{"compound": "Ba4CuAu", "space_group": "P21/c, monoclinic", "method": "DFT (r2SCAN)", "plasma frequency [eV]": 2.24, "rms Fermi velocity [×10⁵ m/s]": 3.18, "resistivity times mean free path [×10⁻¹⁶ Ω m²]": 34.1, "lowest plasma frequency [eV]": 1.77, "highest plasma frequency [eV]": 2.60, "resistivity times mean free path along best axis [×10⁻¹⁶ Ω m²]": 26.8}
{"compound": "BaCa2MgSi2O8", "space_group": "P-3, trigonal", "system": "O 1s core-level photoemission", "method": "hybrid DFT (HSE06)", "binding energy from the valence band top [eV]": 526.93}
{"compound": "Sr2CePuO6", "space_group": "P21/c", "method": "DFT (r2SCAN)", "energy above hull [meV/atom]": 24, "cohesive energy [eV/atom]": 6.17, "density [g/cm³]": 6.88, "formation energy with spin-orbit coupling [eV/atom]": -3.408}
{"compound": "Nb6W2Mo", "space_group": "C2/m, monoclinic", "method": "DFT (r2SCAN)", "states at the Fermi level [per eV per atom]": 0.95}
{"compound": "NbVMn4(111) surface", "space_group": "F-43m, cubic", "system": "spin-restricted", "method": "DFT-PBEsol", "surface energy [J/m²]": 3.42}
{"compound": "HfPdSi", "space_group": "Pnma, orthorhombic", "method": "HSE06+SOC", "undoped conductivity over relaxation time (c, 300 K) [×10¹⁸ per Ω m s]": 14, "undoped conductivity over relaxation time (c, 600 K) [×10¹⁸ per Ω m s]": 19, "undoped conductivity over relaxation time (c, 900 K) [×10¹⁸ per Ω m s]": 26}
{"compound": "RaNb2F11", "space_group": "Ibam", "method": "DFT (r2SCAN)", "sizes of spin moments (with spin-orbit coupling, Nb) [μB]": 0.24, "net spin moment (with spin-orbit coupling) [μB per formula unit]": 1.00}
{"compound": "Na3NbS4(010) surface", "space_group": "Fdd2, orthorhombic", "system": "top layer S, then S, S and Na, from the bulk band edges", "method": "DFT (r2SCAN)", "surface electron affinity [eV]": 3.80}
{"compound": "W2Ru3Al", "space_group": "P4/mmm, tetragonal", "system": "keeping the Ti2Ru3Al lattice", "method": "hybrid DFT (HSE06)", "computed band gap [eV]": 0.00}
{"compound": "Ag3VSeS3", "space_group": "R3m, rhombohedral", "system": "p-type carriers", "method": "HSE06+SOC", "highest power factor over relaxation time (with a coefficient of at least 100 microvolt per K, 300 K) [×10¹⁰ W/(m K² s)]": 15}
{"compound": "AcAmN2", "space_group": "R-3m, rhombohedral", "method": "DFT (r2SCAN)", "volume [Å³ per atom]": 18.1}
{"compound": "Cs2TlRuCl6", "space_group": "Fm-3m", "method": "r2SCAN+rVV10", "site moments (Ru) [μB]": 0.75}
{"compound": "a-Si–Ca–O–N (24 at.% Si, 18.1 at.% Ca, 41.7 at.% O and 16.2 at.% N)", "method": "r2SCAN with HSE06's shift", "remark": "a learned potential made the glass", "computed Tauc gap [eV]": 5.094, "refractive index at 633 nm": 1.758}
{"compound": "NiS", "space_group": "P63/m, hexagonal", "method": "DFT (r2SCAN)", "permittivity at 633 nm (ε1)": -7.2, "permittivity at 633 nm (ε2)": 13}
{"compound": "Nb4ZnSi(110) surface", "space_group": "P4/mcc, tetragonal", "method": "DFT (r2SCAN)", "surface energy [J/m²]": 2.61}
{"compound": "Sc3Zn2Sn", "space_group": "Cmmm", "method": "DFT (r2SCAN)", "resistivity times mean free path along worst axis [×10⁻¹⁶ Ω m²]": 45.2}
{"compound": "cobalt monosilicide (100) (P213)/cesium lead bromide (100) (Pm-3m) stack", "method": "r2SCAN+rVV10 with HSE06 band edges", "remark": "this method failed a lab check: a barrier's change between two metals on one substrate", "hole barrier [eV]": 0.87}
{"compound": "GeV4S8", "space_group": "I-4m2, tetragonal", "method": "r2SCAN+SOC", "orbital moments (spins along [110], V) [μB]": -0.023}
{"compound": "Sr7In3N2", "space_group": "Cmmm", "method": "DFT (r2SCAN)", "net moment [μB per atom]": 0.00}
{"compound": "TlCl", "space_group": "Cmcm, orthorhombic", "method": "r2SCAN+SOC", "r2SCAN gap with the coupling [eV]": 2.39, "lab value": "TlCl (cubic, Pm-3m): band gap = 3.2 eV"}
{"compound": "Sc4CON2", "space_group": "I4/mmm", "method": "hybrid DFT (HSE06)", "computed band gap [eV]": 0.21}
{"compound": "Mn3Sb2(10-11) surface", "space_group": "R-3m, rhombohedral", "system": "film 9.0 angstroms in thickness", "method": "DFT-PBEsol", "remark": "doubtful: the cells may be in different spin or electronic states, so their differences needn't come from the stated change", "density of states within about 0.2 eV of the Fermi level [states/eV per atom]": 0.938, "spin polarisation near the Fermi level [%]": 2.57, "largest spin moment on one atom [μB]": 2.688}
{"compound": "Tm2Ti2O7", "space_group": "Fd-3m", "method": "DFT (r2SCAN)", "field gradient Vzz (Ti) [×10²¹ V/m²]": 5.17, "field gradient's asymmetry (Ti)": 0.00, "quadrupole coupling size (Ti) [MHz]": 30.9, "highest NQR line (Ti) [MHz]": 6.61}
{"compound": "EuPd2Si2(103) surface", "space_group": "I4/mmm, tetragonal", "system": "top layer Pd, then Si", "method": "DFT (r2SCAN)", "tensile surface stress averaged over directions [N/m]": 0.0}
{"compound": "Ca2W3O8", "space_group": "Cm, monoclinic", "method": "r2SCAN+U", "vibrational free energy (50 K) [meV/atom]": 69, "vibrational free energy (100 K) [meV/atom]": 68, "vibrational free energy (200 K) [meV/atom]": 60, "vibrational free energy (298 K) [meV/atom]": 45, "vibrational free energy (600 K) [meV/atom]": -37, "vibrational free energy (1000 K) [meV/atom]": -200}
{"compound": "Zr3S2Se4", "space_group": "R3, rhombohedral", "system": "ε_[0001] = +2%, uniaxial", "method": "rVV10", "lowest optical phonon at the zone centre (negative if imaginary) [cm⁻¹]": 58.46}
{"compound": "SrCu2GeS4(01-12) surface", "space_group": "P3221, trigonal", "method": "r2SCAN+rVV10", "surface energy [J/m²]": 0.72}
{"compound": "ordered YIn0.25Al0.75", "space_group": "P4/mmm, tetragonal", "method": "DFT (r2SCAN)", "unscreened plasma energy of free electrons [eV]": 3.30, "least unscreened plasma energy over polarisations [eV]": 2.43, "lowest plasmon [eV]": 13.23, "plasmonic quality −ε1/ε2 at 633 nm": 0.08, "sunlight absorbed by an opaque piece [%]": 41, "daylight through a 10 nm film [%]": 17}
{"compound": "beta-cristobalite SiO2", "space_group": "I-42d, tetragonal", "method": "DFT-PBEsol", "volume [Å³ per atom]": 15.3, "lab value": "SiO2 (P3221): volume = 12.56 Å³/atom (298 K, diffraction)"}
{"compound": "K2Tl(HF2)F4", "space_group": "P-1, triclinic", "method": "DFT (r2SCAN)", "energy above hull [meV/atom]": 52, "cohesive energy [eV/atom]": 3.51, "density [g/cm³]": 4.43, "formation energy with spin-orbit coupling [eV/atom]": -2.358}
{"compound": "SrPdZn2Ge", "space_group": "Imm2", "method": "DFT (r2SCAN)", "interband ε2 (0.5 eV)": 16, "interband ε2 (0.75 eV)": 25, "interband ε2 (1 eV)": 24, "interband ε2 (1.25 eV)": 20, "interband ε2 (1.5 eV)": 24, "interband ε2 (2 eV)": 16}
{"compound": "SrIrBN", "space_group": "P4/nmm, tetragonal", "method": "DFT (r2SCAN)", "mean Bader charge (Sr) [e]": 1.49, "mean Bader charge (Ir) [e]": -0.50, "mean Bader charge (B) [e]": 1.07, "mean Bader charge (N) [e]": -2.06}